* MgAu3Al (space group Pmmm): r2SCAN meta-GGA width of hyperbolic range 0.00 eV, mean interband ε2 from 800 to 2500 nm 43
* Tl2AgAlCl6 (space group P-3m1): r²SCAN+rVV10 quadrupole coupling size (Al) 0.354 MHz, highest NQR line (Al) 0.106 MHz, field gradient Vzz (Cl) 6.86 ×10²¹ V/m², field gradient's asymmetry (Cl) 0.82, quadrupole coupling size (Cl) 13.5 MHz, highest NQR line (Cl) 7.49 MHz
* cubic Ta (100)/cubic ZrN (100) interface: r²SCAN+rVV10 work of separation 4.87 J/m², shortest distance across 2.16 Å, contact potential 1.95 eV
* Ba2BiAs (space group Cmcm): r²SCAN+rVV10 states at the Fermi level 0.13 per eV per atom
* Pd5Sn, (110) film, about 9 Å thick ({111} on the underlying cubic axes): HSE06 hybrid DFT calculated band gap 0.00 eV
* HgZn3Se4 (space group Pmn2_1), electrons: HSE06 + SOC Seebeck coefficient at 600 K (doping 1e+18 per cm³) -313 μV/K, Seebeck coefficient at 600 K (doping 1e+19 per cm³) -138 μV/K, Seebeck coefficient at 600 K (doping 1e+20 per cm³) -42 μV/K
* Pr4C2Cl5 (space group Immm): r2SCAN meta-GGA root mean square Fermi speed 0.41 ×10⁶ m/s, coupling weighted logarithmic mean phonon energy 10 meV, coupling weighted root mean square phonon energy 25 meV, lambda times mean square phonon energy 270 meV², phonon energy below which half of lambda lies 7.5 meV, highest phonon energy 150 meV
* gamma-copper(I) iodide: r²SCAN+D4 volume 26.9 Å³/atom [lab value: volume 29.08 Å³/atom (diffraction)]
* LaWBO6 (space group P2_1), holes: r²SCAN + SOC Seebeck coefficient at 300 K (doping 1e+18 per cm³) 738 μV/K, Seebeck coefficient at 300 K (doping 1e+19 per cm³) 540 μV/K, Seebeck coefficient at 300 K (doping 1e+20 per cm³) 345 μV/K, Seebeck coefficient at 300 K (doping 1e+21 per cm³) 166 μV/K
* SnGe2SiO8 (space group C2/m): r2SCAN meta-GGA formation energy -2.04 eV/atom
* Sr2Co3O5 (space group Immm): DFT-LDA (remark: doubtful: it includes the strain energy of another functional's geometry) formation energy -1.83 eV/atom
* V2Ni (space group Fmmm), +1% biaxial strain in the (010) plane: DFT-LDA volume 11.6 Å³/atom
* Li8Cd (space group I4/mmm), (110) surface: r2SCAN meta-GGA work function 3.14 eV
* RhAg2Ga8 (space group C2/m): r2SCAN meta-GGA volume 17.6 Å³/atom
* CsRbMgI4 (space group I4mm): evGW@r²SCAN calculated band gap 5.49 eV
* CuAl (space group P2_13): r2SCAN meta-GGA mean Bader charge (Cu) -1.42 e, mean Bader charge (Al) 1.42 e
* Bi2ZnO5 (space group Pbca), zinc vacancy hopping, ion charge: 2, path: the easiest: HSE06 on a learned potential's paths migration barrier 0.94 eV
* X2-Lu2SiO5 (space group C2/c), at 300 K: r2SCAN meta-GGA median free path (heat carriers) 34 nm, median speed (heat carriers) 2.5 km/s, median lifetime (heat carriers) 12 ps
* CaRuGa (space group P4/nmm): r2SCAN meta-GGA absorption of a small sphere in water (400 to 700 nm) 15 μm²/μm³, absorption of a small sphere in water (700 to 1350 nm) 6.1 μm²/μm³
* Ca2MgZn3Si4 (space group P-4m2): r2SCAN meta-GGA density 3.67 g/cm³
* K2MnBr4 (space group I4/mmm): HSE06 hybrid DFT (remark: not the ground state) calculated band gap 3.66 eV
* SrNi2Sb4 (space group I4/mmm): r2SCAN meta-GGA shear modulus 14 GPa, Young's modulus 39 GPa
* Zn4MnO5 (space group I-4m2): r²SCAN+U calculated least direct gap 1.06 eV
* LaZnIn3 (space group I-4m2): r2SCAN meta-GGA states at the Fermi level per eV per atom of its element (La 5d) 0.46, states at the Fermi level per eV per atom of its element (La 4f) 0.15, states at the Fermi level per eV per atom of its element (Zn 3d) 0.006, states at the Fermi level per eV per atom of its element (In 5s) 0.038, states at the Fermi level per eV per atom of its element (In 5p) 0.16